DFT results

LaTi0.5Cr1.5Al20 (Fd-3m), random alloy / DFT (r2SCAN) / mixing energy 3.4 meV per atom / regular-solution interaction parameter 0.211 eV per shared site / total spin moment per atom 0.10 μB/atom / calculated density 3.40 g/cc / (V − V_Vegard)/V_Vegard 0.0 %
Rh5SnB2 (Immm, No. 71) / DFT (r2SCAN) / width of the photon-energy range with hyperbolic dispersion 0.00 eV / average interband contribution to Im(ε) in the 800–2500 nm range 48
LaFe2SnO6 (P1, No. 1), at 300 K / r2SCAN+U / phononic part of the thermal conductivity 4.4 W/m·K / lattice thermal conductivity κ_pure of isotopically pure material 4.4 W/m·K / lattice thermal conductivity at a grain size of 100 nm 2.7 W/m·K / phonon thermal diffusivity 1.6 mm²/s / constant-volume heat capacity 2.68 MJ/(m³ K) / Cv-weighted anharmonic phonon linewidth as % of frequency 2.6
CeNiAs (0001) (P-6m2, No. 187), NiAs termination above Ce / DFT (r2SCAN) / vacuum work function 5.09 eV
amorphous La0.8Ti0.2O1.37N0.15 on 4H-SiC / DFT (r2SCAN) (remark: a learned potential made the glass) / density of the insulating layer 5.546 g/cc / ε∞ of the gate dielectric 4.356
TbNi4B (P6/mmm, No. 191) / DFT (r2SCAN) / relative increase in electrical resistivity with temperature at 300 K 0.38 % per K / 77 K resistivity 2.7 uOhm cm / 300 K resistivity of a 8 nm line along the most conductive of the three axes 16 uOhm cm / current-weighted carrier mean free path ℓ (300 K) 9.4 nm / Drude momentum relaxation time at 300 K 20 fs / Wiedemann–Franz electronic thermal conductivity at 300 K 40 W/m·K
C6H6ClO2PSn (P-1, No. 2) / r2SCAN+rVV10 / average QTAIM charge of Sn 1.43 e / average QTAIM charge of H -0.04 e / average QTAIM charge of C -0.15 e / average QTAIM charge of P 3.46 e / average QTAIM charge of O -1.51 e / average QTAIM charge of Cl -0.70 e
CrPt3 (I4/mmm), spins alternating (001) planes / DFT-PBEsol / DOS within ~0.4 eV of EF 1.051 states/eV per atom / maximum site-projected spin moment 2.580 μ_B / energy referenced to the state obtained from a ferromagnetic (FM) initial guess -72.64 meV per Cr atom; vs measured: CrPt3 (Pm-3m): ordered moment = 2.88 μB (for Cr, polarized neutron diffraction)
ZrFe4Pt (F-43m) / DFT (r2SCAN) / E_form -0.29 eV/atom
Sc3Cu2Al4 (C2/m, No. 12) / DFT (r2SCAN) / unscreened Drude plasma energy 3.91 eV / smallest principal value of unscreened ħω_p 3.39 eV / ħω of the lowest plasmon 14.45 eV / localized surface plasmon resonance quality factor −ε1/ε2 at 633 nm 0.27 / percentage of solar radiation absorbed by an opaque slab 43 % / visible light transmittance of a 10 nm film 38 %
NaMg6GaS8 (Fm-3m, No. 225) / hybrid DFT (HSE06) / calculated bandgap energy 2.65 eV
Ti3TaN (Pm-3m) / HISS+SOC / DOS within ~0.2 eV of EF 0.346 states/eV per atom